DFT results

crystal; space group; case; measured; theory; remark; result
La2TeO6; P2_12_12_1; n-type conduction; -; HSE06 with spin–orbit coupling; -; "thermoelectric power at 900 K and a carrier density of 1e+18 cm⁻³ -580 uV/K; thermoelectric power at 900 K and a carrier density of 1e+19 cm⁻³ -382 uV/K; thermoelectric power at 900 K and a carrier density of 1e+20 cm⁻³ -194 uV/K; thermoelectric power at 900 K and a carrier density of 1e+21 cm⁻³ -45 uV/K"
ordered CuIn0.5Al0.5S2; I-42m; N_S, at the defect's most favorable μ limit; -; r²SCAN with HSE06 band edges; further charges may be stable; energy of defect formation with the Fermi level at the gap centre 2.26 eV
HfAuIn; F-43m; biaxially strained by +1% in the (001) plane; -; PBEsol; -; cell volume per atom 22.0 Å³/atom
RbTl2ErBr6; R3; -; -; HSE06; 4f levels left out; calculated direct band gap 4.99 eV
ordered BeGeP1.5As0.5; C2; B_Be, 1/8 substitution; -; rSCAN; -; "calculated largest spacing between adjacent energy levels near the Fermi level 0.626 eV; calculated electronic gap between occupied and empty levels 0.000 eV"
Zn4Te3Se; P-43m; Te and Zn on each other's sites, charge: 0; -; r²SCAN+rVV10; -; energy cost of swapping two nearby atoms 5.27 eV
CoCrN2; R3m; -; -; r2SCAN; -; "volume-normalised absorption cross-section of a small spherical particle in water over 400–700 nm 17 μm²/μm³; volume-normalised absorption cross-section of a small spherical particle in water over 700–1350 nm 4.8 μm²/μm³"
Pd; Fm-3m; +0.75% biaxial strain in the (111) plane; -; TPSS; -; "basal-plane resistivity scaling figure of merit (ρ0λ) 4.469 10⁻¹⁶ Ω m²; bulk resistivity × MFP, c direction 3.990 10⁻¹⁶ Ω m²; E_strain 1.528 meV per atom; average in-plane normal stress (+ tensile, − compressive) 2.129 GPa"
Ni3In2Te2; R-3m; -; -; r2SCAN; -; cell volume per atom 19.2 Å³/atom
Cu2SnTe2S; Imm2; -; -; r²SCAN+rVV10; -; "shear elastic modulus 23 GPa; modulus of elasticity 62 GPa"
SrAg2Se2; P-3m1; -; -; r²SCAN with spin–orbit coupling; The undoped crystal's own electrons and holes change the coefficient by 10 μV/K or more up to 10¹⁸ per cm³ at 900 K, and the second set's often at heavier doping and lower temperature too. Those values hang on the gap, and on giving electrons and holes the same relaxation time. r2SCAN usually makes a gap too narrow. HSE06 gives these bands a gap of 1.39 eV; "intrinsic electrical conductivity in the a direction divided by the relaxation time at 600 K 0.00038 ×10¹⁸ per Ω m s; intrinsic electrical conductivity in the a direction divided by the relaxation time at 900 K 0.016 ×10¹⁸ per Ω m s; undoped conductivity σ along lattice vector c divided by scattering time τ at 600 K 0.00039 ×10¹⁸ per Ω m s; undoped conductivity σ along lattice vector c divided by scattering time τ at 900 K 0.017 ×10¹⁸ per Ω m s"
TiNb3Ga4; Pmm2; -; -; HSE06; -; near-Fermi-level density of states (DOS, window half-width ≈ 0.2 eV) 0.314 states/eV per atom
LiMn2(P2O7)2; P1; -; -; r²SCAN+U; -; "mean Bader charge on lithium atoms 0.92 e; mean Bader charge on manganese atoms 2.06 e; mean Bader charge on phosphorus atoms 3.88 e; mean Bader charge on oxygen atoms -1.47 e"
CsSCN; Pnma; -; Debye temperature 132 K (from elastic constants, from room-temperature ultrasonic elastic constants); revPBE+D3; -; "longitudinal sound velocity 2.29 km s⁻¹; transverse sound velocity 1.09 km s⁻¹; Debye temperature θD 115 K"
Li4Ge9O20; C2; -; -; r2SCAN; "has imaginary modes; without LO-TO splitting"; ω_max(Γ) 928 cm⁻¹
Ta(110)/SrGa4O7(001) contact; -; -; -; r²SCAN+rVV10 with HSE06 band edges; this method failed a lab check: a barrier's change between two metals on one substrate; "ΦBn 0.251 eV; ΦBp 4.12 eV"
P3m1 CuScS2(11-20) on F-43m SiC(110); -; -; -; r²SCAN+rVV10; -; "work of separation 1.48 J/m2; smallest cross-interface atomic separation 2.01 Å; interfacial dipole shift -0.20 eV"
SrLa2Au2; P4/mbm; -; -; r2SCAN; -; "CIELAB lightness L* 82; CIE 1976 a* coordinate -1; CIELAB b* 8; CIELAB chroma C* 8"
PbGe; C2/m; under an applied pressure of 2 GPa; -; AM05; -; near-Fermi-level density of states (DOS, window half-width ≈ 0.2 eV) 0.140 states/eV per atom
C13H17ClN4O; P-1; -; -; r²SCAN+rVV10; -; "O-site Vzz -15.6 ×10²¹ V/m²; oxygen electric field gradient (EFG) asymmetry parameter 0.11; absolute value of the nuclear quadrupole coupling constant of oxygen 9.63 MHz; position of the highest-frequency peak in the oxygen NQR spectrum 2.88 MHz; Cl-site Vzz 3.42 ×10²¹ V/m²; chlorine electric field gradient (EFG) asymmetry parameter 0.72"
NiPt(CN)6; Fm-3m; 300 K; -; r2SCAN; -; "phonon frequency below which 50% of the heat is carried for a grain size of 100 nm 70 cm⁻¹; phonon frequency below which 90% of the heat is carried for a grain size of 100 nm 172 cm⁻¹"
CN; Pnnm; As substituting for C, 1 in 16; -; HISS; doubtful; calculated largest spacing between adjacent energy levels near the Fermi level 2.306 eV
ordered Zr0.5Ti0.5; Pmc2_1; -; -; r2SCAN; -; "mean Bader charge on zirconium atoms -0.08 e; mean Bader charge on titanium atoms 0.08 e"
CuInF6; R-3; 300 K; -; r2SCAN; -; "frequency at 50% cumulative lattice thermal conductivity 52 cm⁻¹; frequency at 90% cumulative lattice thermal conductivity 135 cm⁻¹"